Simulation summary

Ca₄P₂HI (R-3m)
functional: DFT-r2SCAN
volume: 25.7 Å³/atom

B6As (R-3m)
functional: DFT-PBEsol
volume: 9.2 Å³/atom

SrSbSeF (C2/m)
functional: r²SCAN+rVV10
volume: 23.9 Å³/atom

PdPt₂Cl₆ (C2/m)
functional: r²SCAN+rVV10
volume: 23.1 Å³/atom

BP (boron phosphide) (P6₃/mmc)
functional: GFN1-xTB (tight binding)
remark: doubtful: it relaxed to a cell whose proportions differ from the given one's by over 8%
volume: 10.7 Å³/atom
lab value: BP (F-43m): volume 11.77 Å³/atom (diffraction)

NiCN₂ (nickel carbodiimide) (P6₃/mmc)
functional: DFT-r2SCAN
volume: 9.8 Å³/atom
lab value: volume 9.98 Å³/atom (293 K, diffraction)

ordered Si₀.₅Ge₀.₅ (P-3m1)
functional: SCAN
volume: 21.3 Å³/atom

half-Heusler ZrPtSn
functional: PBE0
volume: 21.4 Å³/atom

Tl₅Te₃ (I4/mcm)
functional: r²SCAN+rVV10
volume: 31.7 Å³/atom
lab value: volume 31.37 Å³/atom (diffraction)

SrB₂ (strontium diboride) (P6/mmm)
functional: DFT-PBE
volume: 14.0 Å³/atom

OsSi (Pm-3m)
functional: optB88-vdW
volume: 13.0 Å³/atom
lab value: OsSi (P213): volume 13.22 Å³/atom (diffraction)

rock-salt calcium selenide (Fm-3m)
functional: PW91
volume: 26.4 Å³/atom

Mg₂Ni₃Al (R-3m)
functional: DFT-r2SCAN
volume: 13.6 Å³/atom

YMnC (P4₂/nnm)
functional: DFT-r2SCAN
volume: 16.6 Å³/atom

Mn₂NbAl (Fm-3m)
functional: DFT-r2SCAN
volume: 15.0 Å³/atom

rhombohedral antimony, at 2 GPa
functional: DFT-PBEsol
volume: 28.7 Å³/atom
lab value: Sb (R-3m) at ambient pressure: volume 30.21 Å³/atom (299 K, diffraction)

CaSnSe₂ (R-3m)
functional: DFT-HSE06
volume: 27.2 Å³/atom

CoZn (P-6m2), +0.75% biaxial strain in the (0001) plane
functional: DFT-PBE
volume: 12.4 Å³/atom

LiGaS₂ (lithium gallium sulfide) (R3m)
functional: DFT-PBEsol
volume: 20.0 Å³/atom
lab value: LiGaS2 (Pna21): volume 20.01 Å³/atom (diffraction)

half-Heusler TiPtGe, at 6 GPa
functional: DFT (LDA)
volume: 16.4 Å³/atom

ordered Sn₀.₂₅Si₀.₇₅ (P-4m2), -0.8% uniaxial strain along [100]
functional: TPSS
volume: 23.6 Å³/atom

RbVB2O6 (Cc)
functional: DFT-r2SCAN
volume: 13.2 Å³/atom

ScAuGe (P63mc)
functional: DFT-PBE
volume: 19.0 Å³/atom
lab value: volume 18.34 Å³/atom (diffraction)

K₂CuTaS₄ (Fddd)
functional: DFT-r2SCAN
volume: 26.6 Å³/atom

LiRhIn₂ (Fm-3m)
functional: vdW-DF-cx
volume: 17.1 Å³/atom

BeIn₂Te₄ (I-4)
functional: optB88-vdW
volume: 32.4 Å³/atom

YBiTeS2 (P3m1)
functional: r²SCAN+rVV10
volume: 28.3 Å³/atom

Li₄Eu₂InSb (R-3m)
functional: DFT-r2SCAN
volume: 21.9 Å³/atom

delafossite copper(I) aluminate (R-3m), at 12 GPa
functional: DFT-PBEsol
volume: 9.3 Å³/atom
lab value: CuAlO2 (R-3m) at ambient pressure: volume 10.04 Å³/atom (diffraction)

mixed-valence perovskite CsAuI₃
functional: DFT-PBEsol
volume: 39.6 Å³/atom
lab value: volume 41.49 Å³/atom (297 K, diffraction)

PbP (I4mm)
functional: DFT-r2SCAN
volume: 25.0 Å³/atom

ScSbO₄ (Cmmm)
functional: DFT-PBE
volume: 12.2 Å³/atom